Computed values

rVV10 run on C₁₆H₈F₆O₆S₂ in No. 2 finished: mean atomic volume = 11.1 A^3/atom; vs measured: volume 11.34 Å³/atom (100 K, diffraction)
r2SCAN+rVV10 run on Nb₃S₄ in No. 176, (11-20) surface plane finished: surface energy σ = 1.12 J/m2
DFT (LDA) run on HfOI₂ in No. 160, under 0.5 GPa pressure finished: mean atomic volume = 22.3 A^3/atom
r2SCAN+rVV10 run on Sr6Te3SeS2 in C2/m finished: phonon free energy at 50 K = 22 meV/atom, phonon free energy at 100 K = 16 meV/atom, phonon free energy at 200 K = -9 meV/atom, phonon free energy at 298 K = -46 meV/atom, phonon free energy at 600 K = -203 meV/atom, phonon free energy at 1000 K = -472 meV/atom
DFT-r2SCAN run on KNaReH₉ in No. 62 finished: enthalpy of formation = -0.32 eV/atom
DFT-r2SCAN run on cinnabar-type HgSe in No. 154 finished: ρ = 8.34 g/cc, energy relative to the most stable decomposition products = -155 meV/atom, cohesive energy of the solid = 1.76 eV/atom; vs measured: HgSe (F-43m): cohesive energy 344 kJ/mol, or 1.78 eV per atom (heats of formation); HgSe (sphalerite, F-43m): density 8.25 g/cm³
r2SCAN+SOC run on Hf₄FeCo₃ in No. 139 finished: Fe orbital moment for magnetization along the c axis = 0.021 Bohr magnetons, local orbital moment on Fe for spin quantisation along the a axis = 0.020 Bohr magnetons
r2SCANh run on BiO2 in C2/c finished: ε_inf = 5.72, lowest optical phonon frequency ω_opt(Γ) = 58 cm⁻¹, max. Gamma-point phonon frequency (incl. LO/TO splitting) = 683 cm⁻¹
DFT-HSE06 run on GaTiSe₃ in No. 62 finished: theoretical direct band gap = 1.22 eV
DFT-r2SCAN run on Ba₂Pt₄AgSn₃ in No. 115, 119Sn Mössbauer resonance finished: average Mössbauer isomer shift (IS) referenced to CaSnO₃ or SnO₂ = 1.80 mm/s
DFT-r2SCAN run on Ca₂CoGe₂ in No. 12 finished: enthalpy of formation = -0.53 eV/atom
DFT-PBEsol run on Ba₂Ga₃Si in No. 191, -2% equibiaxial strain in (11-20) finished: frequency of the lowest Γ-point optical mode (negative values denote imaginary frequencies) = 62.16 cm⁻¹
DFT-r2SCAN run on Rb₂PaTe₃O₁₂ in No. 166 finished: EFG V_zz (Rb) = -0.52 ×10²¹ V/m², Rb quadrupolar asymmetry parameter η_Q = 0.00, magnitude of the Rb quadrupole coupling constant = 1.68 MHz, frequency of the uppermost Rb NQR line = 0.840 MHz, EFG V_zz (Te) = -10.5 ×10²¹ V/m², Te quadrupolar asymmetry parameter η_Q = 0.54
DFT-r2SCAN run on Mo₃B₂ in No. 71 finished: average Bader charge of Mo = 0.57 e, average Bader charge of B = -0.86 e
DFT-r2SCAN run on TaIrZn in Cmcm finished: unscreened free-carrier plasma energy ħω_p = 4.36 eV, smallest eigenvalue of the unscreened plasma frequency tensor = 4.09 eV, lowest volume plasmon energy E_p = 18.04 eV, fraction of incident sunlight absorbed by an opaque specimen = 48 %, visible light transmission (VLT) through a 10 nm film = 25 %, width of the energy range where the principal components of Re ε differ in sign = 0.00 eV
DFT-r2SCAN run on ThPa₂O₆ in No. 164 finished: unsigned on-site spin magnetic moment (Pa, w/ SOC) = 0.48 Bohr magnetons, net spin moment μ_S from a spin-orbit calculation = 1.45 μB per formula unit
PET-OMat-S (machine-learned potential) run on AuPd₂Sn in No. 119 finished: mean atomic volume = 17.3 A^3/atom
DFT-r2SCAN run on CuHPO4 in R-3, at 300 K finished: percentage ratio of third-order to harmonic forces under classical thermal sampling = 15
SOGGA run on Ga6As5Sb in Pm, neutral Cu interstitial, 48-atom cell, from the pure elements (remark: doubtful: it includes the strain energy of another functional's geometry) finished: defect formation enthalpy ΔH_f = 1.38 eV
r2SCAN+rVV10 shifted to the HSE06 gap run on Cs2ThI4Br2 in C2/m finished: principal refractive index at 589 nm (axis inclined 47° to c) = 1.97, principal refractive index at 589 nm (41° from a) = 2.02, refractive index along the b axis at 589 nm = 2.04
DFT (LDA) run on WPt₃CuAg in No. 139 finished: average DOS within approximately ±0.4 eV of the Fermi level = 0.651 states/eV per atom
DFT-PBEsol run on HfCo₂B₂ in No. 139, (100) surface plane, 6.8 Å thick film finished: average DOS within approximately ±0.2 eV of the Fermi level = 0.733 states/eV per atom
DFT-r2SCAN run on Tb₃Cu₄Sn₂Ge₂ in No. 71, (121) surface plane (remark: on (121), C next to Cu and Tb, H to Ge and Tb) finished: CH₄ dissociated-state energy with the fragments next to each other (r2SCAN meta-GGA) = 0.37 eV
r2SCAN+rVV10 run on K₂CuP₃S₉ in No. 14 finished: potassium 3p occupation number per atom = 6.0, centre of gravity of the occupied K 3p states with respect to the top of the valence band = -13.48 eV, copper 3d occupation number per atom = 9.7, centre of gravity of the occupied Cu 3d states with respect to the top of the valence band = -1.43 eV, phosphorus 3p occupation number per atom = 2.8, sulfur 3p occupation number per atom = 4.6
DFT-r2SCAN run on Ba₂Sr₅Mg in No. 55 finished: enthalpy of formation = 0.00 eV/atom
r2SCAN+rVV10 run on Na2PaPuTe4 in P2/m finished: unscreened plasma frequency = 0.79 eV, root-mean-square Fermi velocity = 1.10 ×10⁵ m/s, ρ_0λ product = 95.4 ×10⁻¹⁶ Ω m², smallest principal plasma frequency = 0.60 eV, maximum Drude plasma frequency = 0.88 eV, product of bulk resistivity and mean free path (ρ_0λ) along the optimal axis = 78.7 ×10⁻¹⁶ Ω m²
DFT-HSE06 run on CaCoN in No. 131, (001) surface plane, terminated by a half layer of Ca over CoN, from the bulk band edges (remark: The ionisation energy lies outside the usual range, so it may be wrong) finished: surface IP = 1.02 eV
DFT-r2SCAN run on CaZn₄ in No. 139, using the CaAl₄ cell parameters finished: average DOS within approximately ±0.2 eV of the Fermi level = 0.507 states/eV per atom, orientationally averaged unscreened plasma frequency = 6.837 eV, in-plane Drude plasma frequency = 7.045 eV, ω_p ∥ c = 6.399 eV, (ρλ)_avg over directions = 9.713 10⁻¹⁶ Ω m², ab-plane ρ × λ = 8.861 10⁻¹⁶ Ω m²
HISS run on SrTeO₄ in No. 60, (100) surface plane, 8.4 Å thick film (remark: doubtful: it includes the strain energy of another functional's geometry) finished: surface energy σ = 0.97 J/m2
r2SCAN+rVV10 run on glassy GeAsSe (atomic ratio Ge:As:Se = 14:22:64) (remark: a learned potential made the glass; this method failed its lab check; its conductivities tend to be low) finished: 600 K thermal conductivity by the Allen-Feldman (AF) method = 0.141 W/mK
MACE-MPA-0 (machine-learned potential) run on BaAgZn₂Ga in No. 44 finished: frequency of the lowest Γ-point optical mode (negative values denote imaginary frequencies) = 41.65 cm⁻¹
r2SCAN+rVV10 with HSE06 band edges run on ZrGeTe₄ (010) [Cmc2₁]/CaSnO₃ (10-14) [R-3] finished: E_v(ZrGeTe₄) - E_v(CaSnO₃) = 3.04 eV, E_c(ZrGeTe₄) - E_c(CaSnO₃) = -1.12 eV